First-principles data

* trigonal Ca(OH)₂(0001) on 1L WS₂: r2SCAN+rVV10 (remark: an idealized interface; this method failed its lab check) ion-relaxed inverse interfacial capacitance Ci⁻¹ 9.0 m²/F, ΔEOT (relaxed ions) 3.1 angstrom
* NpTl₂NaS₄ [P2/m, No. 10]: r2SCAN+rVV10 valence band edge splitting ΔEv between spin channels 0.19 eV, conduction band edge splitting ΔEc between spin channels 1.03 eV
* glassy Si-Sr-Ta-O-N (cation ratio Si:Sr:Ta = 71:19:10, N/(N+O) = 0.33): a learned potential ρ 3.620 g/cc, number density 71.518 atoms/nm³, mean cationic coordination number 4.680
* B20 FeGe [P213]: HSE06+D3 spin magnetic moment μS on the iron atom 2.67 μB; vs observed: ordered moment 1 μB (for Fe)
* monoclinic Bi₂O₃(101̄) on cubic Si(100): r2SCAN+rVV10 ideal work of separation 1.40 J m⁻², shortest nearest-neighbor distance across the interface 1.64 angstrom, dipole-induced potential shift at the interface -1.53 eV
* C14H30O22S2Zn [P-1]: r2SCAN+rVV10 H–O nearest-neighbor distance 0.97 angstrom, H–C nearest-neighbor distance 1.08 angstrom, C–O nearest-neighbor distance 1.24 angstrom, minimum C–C interatomic distance 1.38 angstrom, O–S nearest-neighbor distance 1.45 angstrom, Zn–O nearest-neighbor distance 2.06 angstrom
* MoO₃/InSe vdW heterojunction: r2SCAN+rVV10 with HSE06 band edges (remark: unreliable, as it has next to no gap; this method failed a lab check: barrier for holes) valence band offset of InSe with respect to MoO₃ 2.41 eV
* Zr₃Si₂–InGaAs₂(110) interface: DFT (r2SCAN) interface energy per unit area 0.58 J m⁻²
* YFe6Ga6 [Immm], neutral Fe vacancy (site 2 of 2), 26-atom cell, from the pure elements: PET-OMat-S (machine-learned potential) formation energy 1.70 eV
* Ga₄AgPdY₂ [Amm2, No. 38]: DFT (r2SCAN) V/N 18.7 Å³ per atom
* Cu₂LuLaO₂Se₂ [P4mm, No. 99]: DFT (r2SCAN) (remark: without LO-TO splitting) highest Γ-point phonon frequency 492 cm^-1
* C10H9Cl2HgN3 [P-1]: DFT (r2SCAN) r2SCAN band gap without spin-orbit coupling 2.75 eV
* amorphous Zr95Sr5 oxide: r2SCAN+rVV10 (remark: a learned potential made the glass) high-frequency dielectric constant 4.76, ε(0) 24.1
* Sc4P3Te [P63/mmc]: DFT (r2SCAN) colour parameter L* 68, CIELAB red-green coordinate a* -2, CIELAB b* -4, chroma C* 4
* AlAgCsF₆ [C2, No. 5]: DFT (r2SCAN) (remark: without LO-TO splitting) highest Γ-point phonon frequency 616 cm^-1
* amorphous Sn80Al20 oxide: r2SCAN+rVV10 (remark: a learned potential made the glass) mean Born charge of Al 3.00 e, mean Born charge of O -2.04 e, mean Born charge of Sn 4.11 e
* cubic La₂Hf₂O₇(110)/double perovskite Ca₃WO₆(010) heterojunction: r2SCAN+rVV10 with HSE06 band edges valence band offset of La₂Hf₂O₇ with respect to Ca₃WO₆ 0.325 eV, conduction band offset of La₂Hf₂O₇ with respect to Ca₃WO₆ 1.61 eV
* Sn₂Fe [Fddd, No. 70]: DFT (r2SCAN) density of states at the Fermi energy 0.40 per eV per atom
* Nb4Zn [Fmmm]: DFT (r2SCAN) formation energy -0.03 eV per atom
* AgYSi [P6̄2m, No. 189]: DFT (LDA) (remark: doubtful: it includes the strain energy of another functional's geometry) formation energy -0.68 eV per atom
* Cu₃PdCa₄ [Pmm2, No. 25]: DFT (r2SCAN) unscreened intraband plasma energy 4.14 eV, minimum unscreened plasma energy over polarizations 2.99 eV, lowest plasmon excitation energy 8.91 eV, −ε1/ε2 at 633 nm 0.70, solar-weighted absorptance of an optically thick sample 36 %, T_lum (film thickness 10 nm) 41 %
* Ba2EuSbO6 [Fm-3m]: PBE0 theoretical energy band gap 4.53 eV
* monoclinic ZrS₃(001)/cubic ZrO₂(110) heterojunction: r2SCAN+rVV10 with HSE06 band edges valence band offset of ZrS₃ with respect to ZrO₂ -0.60 eV, conduction band offset of ZrS₃ with respect to ZrO₂ -3.63 eV
* Am₂FrCl₈ [C2/m, No. 12]: r2SCAN+rVV10 theoretical insulating-spin bandgap 3.61 eV